Simulation summary

Calculations on VNi2PdPt [P21/m] with r²SCAN yield an atomic volume of 12.8 Å³/atom.
Calculations on Ir3 Mo2 Pt1 W2 [Cmm2, orthorhombic] with r²SCAN yield an atomic volume of 14.9 Å³/atom.
With r2SCAN+U, we obtain for Ni2MoO5 [P-1] an atomic volume of 11.7 Å³/atom.
Calculations on H5 Li2 Ni1 [Cmcm, orthorhombic] with r²SCAN yield an atomic volume of 8.0 Å³/atom.
Calculations on Hg1 Rb2 Se2 [C2/m, monoclinic] with r2SCAN+rVV10 yield an atomic volume of 39.6 Å³/atom.
With r²SCAN, we obtain for Al3 Sc12 Ti1 [P4/mmm, tetragonal] an atomic volume of 22.2 Å³/atom.
With r2SCAN+rVV10, we obtain for LaPt2PO [Cmcm] (no spin) an atomic volume of 17.0 Å³/atom.
Calculations on Ni1 Ta1 V1 [Imma, orthorhombic] with r²SCAN yield an atomic volume of 13.8 Å³/atom.
With MACE-MPA-0 (machine-learned potential), we obtain for NiAs-type NbS [P63/mmc] (-2% uniaxial strain along [1-100]) an atomic volume of 15.6 Å³/atom. In the lab, unstrained NbS (P63/mmc) shows a volume of 15.42 Å³/atom (diffraction).
Calculations on Ba1 Ge2 Pd5 [Immm, orthorhombic] with r²SCAN yield an atomic volume of 18.6 Å³/atom.
With r2SCAN+rVV10, we obtain for C$_7$H$_7$ClO$_4$ [P-1, triclinic] an atomic volume of 9.8 Å³/atom. When C7H7ClO4 (P-1) is measured, the volume is 10.36 Å³/atom (120 K, diffraction).
With GGA-PBEsol, we obtain for Cd1 K1 Rb1 S2 [I-4m2, tetragonal] an atomic volume of 29.6 Å³/atom.
With MACE-MPA-0 (machine-learned potential), we obtain for Ba5 Mg1 [P-62m, hexagonal] an atomic volume of 55.7 Å³/atom.
Calculations on La4Al4Ge6Si12O13 [Immm] with r²SCAN yield an atomic volume of 15.7 Å³/atom.
With GGA-PBEsol, we obtain for Co1 Ni5 [C2/m, monoclinic] (-1% biaxial strain in the (001) plane) an atomic volume of 10.2 Å³/atom.
Calculations on AgAuAl2O4 [P-6m2] (+1% uniaxial strain along [0001]) with PET-OMat-S (machine-learned potential) yield an atomic volume of 11.5 Å³/atom.
Calculations on Cu5 Pt4 [I4/mmm, tetragonal] with r²SCAN yield an atomic volume of 13.4 Å³/atom.
With rVV10, we obtain for Bi2 Br1 Cl1 Se2 [Pm, monoclinic] an atomic volume of 31.4 Å³/atom.
Calculations on Co4 In3 Pb1 Sn4 [Amm2, orthorhombic] with r2SCAN+rVV10 yield an atomic volume of 18.2 Å³/atom.
Calculations on Co1 Ir4 [I4/m, tetragonal] with MACE-MPA-0 (machine-learned potential) yield an atomic volume of 13.8 Å³/atom.
Calculations on defect chalcopyrite ZnGa2S4 [I-4] with SCAN yield an atomic volume of 20.8 Å³/atom.
Calculations on Sr2PdCu3As4 [P-4m2] with r²SCAN yield an atomic volume of 18.9 Å³/atom.
Calculations on As1 Mg1 Mn1 [P4/nmm, tetragonal] with r²SCAN yield an atomic volume of 17.3 Å³/atom.
With MACE-MPA-0 (machine-learned potential), we obtain for Ni2 Ti3 W1 [P4/mmm, tetragonal] an atomic volume of 14.4 Å³/atom.
Calculations on breithauptite (nickel antimonide) [P6$_3$/mmc, hexagonal] with r²SCAN yield an atomic volume of 17.1 Å³/atom. As measured, it has a volume of 17.22 Å³/atom (diffraction).
Calculations on L12 NbZn$_3$ with r²SCAN yield an atomic volume of 14.8 Å³/atom. In experiments on it, the volume is 15.22 Å³/atom (diffraction).
With r²SCAN, we obtain for 6H-SrIrO3 [C2/c] an atomic volume of 12.7 Å³/atom.
With rigid-ion Morse (force field), we obtain for n = 2 Ruddlesden–Popper Sr$_3$Ti$_2$O$_7$ (+0.8% biaxial strain in the (001) plane) an atomic volume of 13.2 Å³/atom. In experiments on unstrained Sr3Ti2O7 (I4/mmm), the volume is 12.92 Å³/atom (diffraction).
Calculations on Ru4 Ta5 W1 [P4/mmm, tetragonal] with HSE yield an atomic volume of 15.8 Å³/atom.
Calculations on Au4Ni3 [Cm] with PET-OMat-S (machine-learned potential) yield an atomic volume of 14.9 Å³/atom.
Calculations on Ir1 La2 O6 Pd1 [P2$_1$/c, monoclinic] with r²SCAN yield an atomic volume of 13.5 Å³/atom.
Calculations on BaPbTe2 [R-3m] with GGA-PBEsol yield an atomic volume of 37.6 Å³/atom.